With BEEF-vdW, we obtain for tetragonal K₂CdSiS₄ in I4̄2m, tetragonal a compression modulus of 25 GPa. With r2SCAN, we obtain for tetragonal Hf₂Pd₂Au in I4/mmm, tetragonal a compression modulus of 168 GPa. Calculations on monoclinic CsMoBr₆ in C2/c, monoclinic with r2SCAN+U+rVV10 yield a compression modulus of 15 GPa. Calculations on orthorhombic CsTa₁₃GaBi₄ in Pmmm, orthorhombic with r2SCAN yield a compression modulus of 59 GPa. Calculations on rhombohedral KGeP in R3m, rhombohedral with SG4 yield a compression modulus of 40 GPa. With r2SCAN, we obtain for AgMn2Se4 in Fd-3m a compression modulus of 65 GPa. Calculations on LiIrSi2O6 in R3 with PBEsol yield a compression modulus of 219 GPa. Calculations on ErPt in P63/mmc with PBEsol yield a compression modulus of 116 GPa. With PET-MAD-S 1.6 (machine-learned potential), we obtain for trigonal Ga₄In₂As₅Sb in P3m1, trigonal a compression modulus of 57 GPa. Calculations on monoclinic Ag₂B₂SeTe₃ in C2, monoclinic with MACE-MPA-0 (machine-learned potential) yield a compression modulus of 50 GPa. Calculations on rhombohedral MnPSe₃ in R3̄, rhombohedral with r2SCAN+rVV10 yield a compression modulus of 30 GPa. Experimentally, it has a bulk modulus of 35 GPa (powder, high-pressure XRD equation of state). Calculations on tetragonal FeCo₂Ga in P4/mmm, tetragonal with PET-OMat-S (machine-learned potential) yield a compression modulus of 178 GPa. With BLYP, we obtain for matlockite-type SrClF a compression modulus of 43 GPa. When it is measured, the bulk modulus is 53.7 GPa. With r2SCAN, we obtain for tetragonal YSc₉Zr₂ in P4/mmm, tetragonal a compression modulus of 56 GPa. With r2SCAN+rVV10, we obtain for orthorhombic Ta₃NbB in Cmcm, orthorhombic a compression modulus of 225 GPa. Calculations on trigonal Ba₂YCr₂F₁₁ in P3₂, trigonal with r2SCAN+U yield a compression modulus of 62 GPa. Calculations on cubic Ni₃Zn in Pm3̄m, cubic with r2SCAN yield a compression modulus of 193 GPa. With r2SCAN, we obtain for orthorhombic Mg₂Rh₃Zn in Cmmm, orthorhombic a compression modulus of 146 GPa. With r2SCAN+rVV10, we obtain for rhombohedral TaV₃Se₈ in R3̄m, rhombohedral a compression modulus of 36 GPa. With r2SCAN, we obtain for orthorhombic In₄GaN₅ in Cmc2₁, orthorhombic a compression modulus of 149 GPa. With r2SCAN+rVV10, we obtain for TiSn3Ge8Te12 in Cm a compression modulus of 36 GPa. Calculations on orthorhombic MgZnZr₂Rh₂ in Imma, orthorhombic with MACE-MPA-0 (machine-learned potential) yield a compression modulus of 103 GPa. Calculations on orthorhombic ScPdCu in Cmcm, orthorhombic with r2SCAN yield a compression modulus of 123 GPa. Calculations on orthorhombic Th₃IrH₄O₄ in Amm2, orthorhombic with r2SCAN yield a compression modulus of 154 GPa.